Calculated properties

α-Zr [P63/mmc] / PBE+D3 / length of lattice vector a: 3.184 angstrom / c: 5.114 angstrom; vs measured: a = 3.23, c = 5.15 Å (cph)
As$_{3}$HgMgPSn$_{2}$ [P1, No. 1] / r²SCAN / length of lattice vector a: 6.044 angstrom / unit-cell edge length b: 6.087 angstrom / c: 7.309 angstrom / mass density: 5.462 g cm⁻³ / average nearest-neighbor distance ⟨d$_{NN}$⟩: 2.570 angstrom
AuCrTe$_{2}$ [R$\bar{3}$m, No. 166] / GGA-PBEsol / length of lattice vector a: 3.948 angstrom / c: 23.88 angstrom / mass density: 7.792 g cm⁻³ / average nearest-neighbor distance ⟨d$_{NN}$⟩: 2.594 angstrom / minimum nearest-neighbour distance: 2.565 angstrom
CoMn [Pm$\bar{3}$m, No. 221] / r²SCAN / length of lattice vector a: 2.841 angstrom / mass density: 8.246 g cm⁻³ / average nearest-neighbor distance ⟨d$_{NN}$⟩: 2.460 angstrom / mean nearest-neighbour (NN) distance of manganese for a coordination number of 8: 2.460 angstrom
Cu2HgI4 [P-42m] / r²SCAN / length of lattice vector a: 6.100 angstrom / c: 6.326 angstrom; vs measured: a = 6.08, c = 6.135 Å (diffraction)
monoclinic WO2 [P21/c] / revPBE+D3 / length of lattice vector a: 5.583 angstrom / unit-cell edge length b: 4.925 angstrom / c: 5.680 angstrom / β angle: 120.77 °; vs measured: a = 4.86, c = 2.77 Å (distorted rutile, rutile-type subcell of distorted structure, on the paper's own axes)
BFe$_{2}$O$_{12}$P$_{3}$ [P6$_{3}$/m, No. 176] / r2SCAN0 / length of lattice vector a: 8.013 angstrom / c: 7.386 angstrom; vs measured: a = 8.035, c = 7.416 Å (hexagonal, single crystal)
CoFe$_{3}$ [Immm, No. 71] / r²SCAN / length of lattice vector a: 2.833 angstrom / unit-cell edge length b: 4.011 angstrom / c: 8.087 angstrom / mass density: 8.183 g cm⁻³ / average nearest-neighbor distance ⟨d$_{NN}$⟩: 2.444 angstrom
Cs$_{2}$Ge$_{3}$Te$_{8}$Zn [P2$_{1}$2$_{1}$2$_{1}$, No. 19] / HSE06+D3 / length of lattice vector a: 8.050 angstrom / unit-cell edge length b: 12.743 angstrom / c: 18.517 angstrom; vs measured: a = 8.134, b = 13.114, c = 18.826 Å (293 K, diffraction, on the paper's own axes)
In$_{3}$N$_{8}$Sc$_{5}$ [R3m, No. 160], Pb$_{In}$ center (site 1 of 3), substituted fraction x = 1/9 / r²SCAN / length of lattice vector a: 3.242 angstrom / c: 63.12 angstrom / mean distance between the dopant and its 6 nearest neighbours: 2.411 angstrom / change in cell volume per atom: 1.117 %
beta-molybdenum digermanide, Nb$_{Ge}$ center, substituted fraction x = 1/18 / r²SCAN / length of lattice vector a: 3.325 angstrom / c: 8.290 angstrom / mean distance between the dopant and its 10 nearest neighbours: 2.749 angstrom / change in cell volume per atom: 1.523 %
Al$_{3}$SbTe$_{2}$ [C2/m, No. 12] / GGA-PBEsol / length of lattice vector a: 7.016 angstrom / unit-cell edge length b: 12.21 angstrom / c: 4.071 angstrom / mass density: 5.338 g cm⁻³ / average nearest-neighbor distance ⟨d$_{NN}$⟩: 2.841 angstrom / mean nearest-neighbour (NN) distance of antimony for a coordination number of 6: 2.831 angstrom
Al$_{3}$O$_{2}$Sc$_{9}$ [P$\bar{3}$m1, No. 164], -3.6% strain applied along the [11$\bar{2}$0] axis / r²SCAN / length of lattice vector a: 6.224 angstrom / c: 7.695 angstrom / mass density: 3.412 g cm⁻³ / average nearest-neighbor distance ⟨d$_{NN}$⟩: 2.362 angstrom / shortest center-to-vertex distance in the O coordination polyhedron: 2.156 angstrom / distance from oxygen to the furthest atom in its first coordination sphere: 2.230 angstrom
6R-TaSe2 [R3m], Co substituting for Ta (site 2 of 2), 1 in 8 / r2SCAN+rVV10 / length of lattice vector a: 3.442 angstrom / c: 38.06 angstrom / mean distance between the dopant and its 6 nearest neighbours: 2.496 angstrom / change in cell volume per atom: -1.418 %
Cd$_{2}$Pb$_{3}$S$_{5}$ [C2/m, No. 12] / GGA-PBEsol / length of lattice vector a: 6.997 angstrom / unit-cell edge length b: 4.031 angstrom / c: 16.60 angstrom
L12 AgCu3 [Pm-3m] / r²SCAN / length of lattice vector a: 3.731 angstrom / mass density: 9.547 g cm⁻³ / average nearest-neighbor distance ⟨d$_{NN}$⟩: 2.638 angstrom / minimum nearest-neighbour distance: 2.638 angstrom
AlGaSe$_{5}$ [I$\bar{4}$, No. 82] / r²SCAN / length of lattice vector a: 7.421 angstrom / c: 6.425 angstrom / mass density: 4.613 g cm⁻³ / average nearest-neighbor distance ⟨d$_{NN}$⟩: 2.458 angstrom / shortest center-to-vertex distance in the Al coordination polyhedron: 2.420 angstrom / distance from aluminum to the furthest atom in its first coordination sphere: 2.420 angstrom
CaWO4 [I41/a] / GGA-PBE / length of lattice vector a: 5.303 angstrom / c: 11.515 angstrom; vs measured: a = 5.246, c = 11.349 Å (scheelite)
D022 NbPd$_{3}$ [I4/mmm, No. 139], Li$_{Pd}$ center (site 1 of 2), Li doping level: 6.67% / r²SCAN / length of lattice vector a: 3.917 angstrom / c: 7.914 angstrom / mean distance between the dopant and its 12 nearest neighbours: 2.757 angstrom / change in cell volume per atom: -0.560 %
α-PbO2-type titanium dioxide, Na$_{Ti}$ center, substituted fraction x = 1/8 / r²SCAN / length of lattice vector a: 4.578 angstrom / unit-cell edge length b: 5.656 angstrom / c: 5.023 angstrom / mean distance between the dopant and its 6 nearest neighbours: 2.240 angstrom / change in cell volume per atom: 6.032 %
Fe$_{2}$Mn$_{4}$Ni$_{3}$Pt [P4mm, No. 99] / GGA-PBEsol / length of lattice vector a: 2.855 angstrom / c: 13.99 angstrom / mass density: 10.23 g cm⁻³ / average nearest-neighbor distance ⟨d$_{NN}$⟩: 2.426 angstrom
CGaMo$_{2}$ [R3m, No. 160], Si$_{C}$ center, substituted fraction x = 1/7 / r²SCAN / length of lattice vector a: 3.083 angstrom / c: 19.79 angstrom / mean distance between the dopant and its 6 nearest neighbours: 2.327 angstrom / change in cell volume per atom: 3.258 %
Ag$_{8}$F$_{6}$S [R$\bar{3}$, No. 148] / r²SCAN / length of lattice vector a: 9.145 angstrom / c: 9.890 angstrom / mass density: 7.017 g cm⁻³ / average nearest-neighbor distance ⟨d$_{NN}$⟩: 2.209 angstrom
indium(III) chloride (InCl$_{3}$) [C2/m, No. 12] / optB86b-vdW / length of lattice vector a: 6.434 angstrom / unit-cell edge length b: 11.132 angstrom / c: 6.295 angstrom / β angle: 109.54 °; vs measured: a = 6.415, b = 11.09, c = 6.292 Å (229.99 K, X-ray diffraction, on the paper's own axes)
BaEu$_{2}$O$_{5}$Zn [Pnma, No. 62] / HSEsol / length of lattice vector a: 12.387 angstrom / unit-cell edge length b: 5.717 angstrom / c: 7.114 angstrom; vs measured: a = 7.179, b = 12.536, c = 5.791 Å (orthorhombic green phase (BaY2CuO5 type), (Pbnm setting, x-ray powder Rietveld refinement, on the paper's own axes)
Al$_{2}$Ga$_{2}$In$_{3}$P$_{7}$ [Imm2, No. 44] / GGA-PBEsol / length of lattice vector a: 3.977 angstrom / unit-cell edge length b: 27.87 angstrom / c: 5.634 angstrom / mass density: 4.013 g cm⁻³ / average nearest-neighbor distance ⟨d$_{NN}$⟩: 2.401 angstrom
O$_{6}$Sn$_{2}$Ti [P$\bar{3}$1m, No. 162] / r²SCAN / length of lattice vector a: 5.184 angstrom / c: 4.357 angstrom / mass density: 6.244 g cm⁻³ / average nearest-neighbor distance ⟨d$_{NN}$⟩: 2.013 angstrom
AgGaP$_{2}$Se$_{6}$ [P$\bar{3}$1c, No. 163], (0001)-plane biaxial strain: -0.5% / HSE06+D3 / length of lattice vector a: 6.339 angstrom / c: 13.68 angstrom / mass density: 4.974 g cm⁻³ / average nearest-neighbor distance ⟨d$_{NN}$⟩: 2.297 angstrom / shortest center-to-vertex distance in the Se coordination polyhedron: 2.187 angstrom / distance from selenium to the furthest atom in its first coordination sphere: 2.187 angstrom; vs measured: unstrained AgGaP2Se6 (P-31c): a = 6.375, c = 13.32 Å (diffraction); unstrained AgGaP2Se6 (β, trigonal): density = 5.05 g/cm³ (calculated from lattice parameters, X-ray density)
GeSbY$_{2}$ [Cmcm, No. 63] / r²SCAN / length of lattice vector a: 4.357 angstrom / unit-cell edge length b: 23.24 angstrom / c: 4.177 angstrom / mass density: 5.844 g cm⁻³ / average nearest-neighbor distance ⟨d$_{NN}$⟩: 2.966 angstrom / minimum nearest-neighbour distance: 2.878 angstrom
Ag$_{2}$GeIn$_{2}$O$_{6}$ [C2/m, No. 12] / HSE / length of lattice vector a: 5.432 angstrom / unit-cell edge length b: 9.480 angstrom / c: 6.344 angstrom / mass density: 6.316 g cm⁻³ / average nearest-neighbor distance ⟨d$_{NN}$⟩: 1.992 angstrom / conventional unit cell angle β: 98.77 °
A15 niobium-tin [Pm$\bar{3}$n, No. 223], -1% strain applied along the [111] axis / r²SCAN / length of lattice vector a: 5.302 angstrom / mass density: 8.857 g cm⁻³ / average nearest-neighbor distance ⟨d$_{NN}$⟩: 2.729 angstrom / shortest center-to-vertex distance in the Nb coordination polyhedron: 2.651 angstrom / distance from niobium to the furthest atom in its first coordination sphere: 3.295 angstrom / mean transverse normal strain: 0.436 %; vs measured: unstrained Nb3Sn (Cr3Si type, Pm-3n): density = 8.92 g/cm³ (from X-ray cell, X-ray density); unstrained Nb3Sn (beta-W type, Pm-3n): a = 5.29 Å (75.1 at.% Nb)
CaCu5-type Co$_{5}$Y / GGA-PBEsol / length of lattice vector a: 4.828 angstrom / c: 3.892 angstrom / mass density: 8.105 g cm⁻³ / average nearest-neighbor distance ⟨d$_{NN}$⟩: 2.459 angstrom / shortest center-to-vertex distance in the Co coordination polyhedron: 2.394 angstrom / distance from cobalt to the furthest atom in its first coordination sphere: 2.414 angstrom; vs measured: a = 4.942, c = 3.976 Å (diffraction), density = 7.618 g/cm³ (CaCu5 type, X-ray density)